{"formula": "LiNbO3-type O3TiZn", "case": "In(Ti), 1 of 14 replaced", "xc": "HSE06", "remark": "doubtful: the k-mesh, or the interpolation on it, may be too coarse", "calculated maximum bandgap in the neighbourhood of the Fermi energy [eV]": 4.525, "experimental value": "undoped O3TiZn (R-3): band gap 3.1 eV"}
{"formula": "orthorhombic S", "sg": "No. 58", "case": "at 4.5 gigapascals", "xc": "rev-vdW-DF2", "cell volume per atom [Å³ per atom]": 20.5, "experimental value": "S (Pnnm) at ambient pressure: volume 26.05 Å³/atom (diffraction)"}
{"formula": "tetragonal BiLuO4", "sg": "No. 141", "xc": "PBEsol", "lowest Γ-point phonon frequency excluding acoustic modes (imaginary reported as negative) [cm^-1]": -52.04}
{"formula": "monoclinic AlCs2O10P3", "sg": "No. 14", "case": "calculated at 300 K", "xc": "r²SCAN", "frequency ω at which the normalized cumulative κL reaches 50% [cm^-1]": 33, "frequency ω at which the normalized cumulative κL reaches 90% [cm^-1]": 297}
{"formula": "tetragonal Ni9SiV2", "sg": "No. 123", "xc": "r²SCAN+SOC", "local orbital moment on V for spin quantisation along the c axis [μ_B]": -0.012, "m_orb(V) for M ∥ a [μ_B]": -0.011}
{"formula": "corundum-type O3Ti2", "sg": "No. 167", "case": "[1-100] axis strained uniaxially by -1.5%", "xc": "PBEsol", "cell volume per atom [Å³ per atom]": 10.2, "experimental value": "unstrained O3Ti2 (R-3c): volume 10.53 Å³/atom (diffraction)"}
{"formula": "BaAl2Si2", "sg": "Cmcm", "xc": "r²SCAN", "real part of the dielectric function at 633 nm": 21, "ε2 at 633 nm": 23}
{"formula": "NiAl(110)/rhombohedral perovskite-structured LaAlO3(11−20) stack", "xc": "r²SCAN+rVV10", "interfacial distance [Å]": 2.11}
{"formula": "Mn2GaCrO6", "sg": "P1", "xc": "r²SCAN+U", "elastic modulus c11 [GPa]": 341, "elastic modulus c12 [GPa]": 160, "elastic modulus c13 [GPa]": 137, "elastic modulus c22 [GPa]": 326, "elastic modulus c23 [GPa]": 143, "elastic modulus c33 [GPa]": 317}
{"formula": "hexagonal Rh3V", "sg": "No. 194", "case": "neutral Vac(Rh), periodic cell with 24 atoms", "xc": "PBEsol", "electronic DOS in a window of about ±0.4 eV centered on the Fermi energy [states/eV per atom]": 0.839}
{"formula": "tetragonal Ge3Ta5", "sg": "No. 140", "xc": "r²SCAN", "ΔEf [eV per atom]": -0.41}
{"formula": "cubic Ba4Nb3O12V", "sg": "No. 229", "xc": "r²SCAN", "Curie temp. [K]": 229, "magnetic transition temperature from mean-field theory (MFT) [K]": 290, "ΘCW [K]": 290, "energy span of the magnon dispersion [meV]": 138}
{"formula": "tetragonal AgAlAu2Sr", "sg": "No. 119", "xc": "r²SCAN", "calculated band gap including spin-orbit coupling [eV]": 0.00}
{"formula": "hexagonal HfTe2", "sg": "No. 186", "case": "at 6 gigapascals", "xc": "HSE06+D3(BJ)", "electronic DOS in a window of about ±0.2 eV centered on the Fermi energy [states/eV per atom]": 0.270}
{"formula": "β-CNb2", "sg": "No. 162", "case": "calculated at 600 K", "xc": "r²SCAN", "remark": "metallic, and in good metals electrons carry most of the heat; by r2SCAN, their part is 20 W/(m K) at 300 K; the lattice part leaves out scattering by electrons, so may be too high", "κL [W/mK]": 20, "lattice contribution to thermal conductivity in the isotopically pure limit [W/mK]": 21, "lattice thermal conductivity including grain-boundary scattering (100 nm grains) [W/mK]": 13, "lattice thermal diffusivity (D_lat) [mm²/s]": 7.4, "volumetric heat capacity at constant volume [MJ/(m³ K)]": 2.75, "mode-heat-capacity-weighted average anharmonic linewidth as a percentage of frequency": 0.31}
{"formula": "monoclinic As2FeNi", "sg": "No. 11", "case": "j: 0.0, double counting: fixed, bands: r2scan, kelvin: 600", "xc": "r²SCAN+DMFT at 600 K with J = 0 eV and a fixed double counting, paramagnetic", "gap in the paramagnetic DMFT spectral function [eV]": 0.0, "m*/m_DFT from DMFT": 1.33, "Sommerfeld coefficient γ per formula unit from DMFT [mJ/(mol K²)]": 9.4, "largest PM-state long-lived site magnetic moment along one axis calculated with DMFT [μ_B]": 0.18, "maximum root-mean-square z component of the instantaneous local moment in DMFT [μ_B]": 1.44}
{"formula": "monoclinic C4NbScZr2", "sg": "No. 10", "xc": "r²SCAN", "Nb–C nearest-neighbor distance [Å]": 2.26, "Sc–C nearest-neighbor distance [Å]": 2.31, "Zr–C nearest-neighbor distance [Å]": 2.31}
{"formula": "cubic La2SbTe", "sg": "No. 227", "xc": "r²SCAN", "remark": "doubtful: it includes the strain energy of another functional's geometry", "ΔEf [eV per atom]": -1.72}
{"formula": "In3Sb2", "sg": "P-3m1", "xc": "HSE06", "lowest Γ-point phonon frequency excluding acoustic modes (imaginary reported as negative) [cm^-1]": 53.30}
{"formula": "tetragonal AlLa2Rh4Si3", "sg": "No. 115", "xc": "r²SCAN", "B0 [GPa]": 145}
{"formula": "tetragonal LiO2Y", "sg": "No. 141", "xc": "MACE-MPA-0+D3(BJ) (machine-learned potential)", "remark": "doubtful: it relaxed to a cell whose proportions differ from the given one's by over 8%", "cell volume per atom [Å³ per atom]": 12.4, "experimental value": "LiO2Y (P21/c): volume 12.87 Å³/atom (diffraction)"}
{"formula": "orthorhombic BeHg3Se2Te2", "sg": "No. 25", "xc": "r²SCAN", "remark": "doubtful: two programs disagree under PBEsol", "imaginary refractive index (589 nm)": 0.889}
{"formula": "tetragonal Co3FeLa2Si4", "sg": "No. 115", "xc": "r²SCAN", "main component Vzz of the EFG tensor at La [×10²¹ V/m²]": -7.36, "ηQ(La)": 0.07, "La quadrupolar coupling constant CQ (absolute value) [MHz]": 36.7, "highest La NQR frequency [MHz]": 7.85, "main component Vzz of the EFG tensor at Fe [×10²¹ V/m²]": -2.18, "ηQ(Fe)": 0.27}
{"formula": "Ho2O2Se", "sg": "P-3m1", "case": "electrons", "xc": "HSE06", "thermopower S with 1e+18 carriers/cm³ at room temperature [μV K⁻¹]": -502, "thermopower S with 1e+19 carriers/cm³ at room temperature [μV K⁻¹]": -307, "thermopower S with 1e+20 carriers/cm³ at room temperature [μV K⁻¹]": -135, "thermopower S with 1e+21 carriers/cm³ at room temperature [μV K⁻¹]": -36}
{"formula": "monoclinic F4MnZn", "sg": "No. 14", "xc": "r²SCAN+U", "total magnetic moment per atom [μB/atom]": 0.00}
{"formula": "orthorhombic AsTeTi", "sg": "No. 71", "xc": "r²SCAN+SOC", "remark": "The undoped crystal's own electrons and holes change the coefficient by 10 μV/K or more up to 10²¹ per cm³ at 300 K, up to 10²¹ at 600 K and up to 10²¹ at 900 K, and the second set's often at heavier doping and lower temperature too. Those values, of which some even have their sign reversed, hang on the overlap, and on giving electrons and holes the same relaxation time. r2SCAN can close a real gap. HSE06 gives these bands no gap", "Seebeck coefficient α at room temperature without doping [μV K⁻¹]": 11, "Seebeck coefficient α at 600 K without doping [μV K⁻¹]": -6, "Seebeck coefficient α at 900 K without doping [μV K⁻¹]": -22}
{"formula": "Ca2Pt4ZnAl3", "sg": "P-4m2", "xc": "r²SCAN", "mean Bader charge on calcium atoms [e]": 1.45, "mean Bader charge on platinum atoms [e]": -2.20, "mean Bader charge on zinc atoms [e]": 0.32, "mean Bader charge on aluminum atoms [e]": 1.86}
{"formula": "triclinic C28H46Mn", "sg": "No. 2", "xc": "r²SCAN+rVV10", "average QTAIM atomic volume of Mn [Å3]": 11.3, "average QTAIM atomic volume of C [Å3]": 9.1, "average QTAIM atomic volume of H [Å3]": 7.0}
{"formula": "CaPt5P2", "sg": "Immm", "xc": "r²SCAN", "interband contribution to ε2 at 0.5 eV": 61, "interband contribution to ε2 at 0.75 eV": 37, "interband contribution to ε2 at 1 eV": 29, "interband contribution to ε2 at 1.25 eV": 23, "interband contribution to ε2 at 1.5 eV": 16, "interband contribution to ε2 at 2 eV": 16}
{"formula": "orthorhombic PtSeSn", "sg": "No. 29", "xc": "HSE06", "calculated energy gap [eV]": 0.69}
{"formula": "orthorhombic ordered Cs0.75K0.25Cl", "sg": "No. 65", "xc": "r²SCAN+rVV10", "electron effective mass [m_e]": 0.44}
{"formula": "orthorhombic BiCa2NbO6", "sg": "No. 36", "xc": "r²SCAN", "hole eff. mass (c direction) [m_e]": 2.1, "hole effective mass along b [m_e]": 7.1, "hole effective mass along a [m_e]": 17}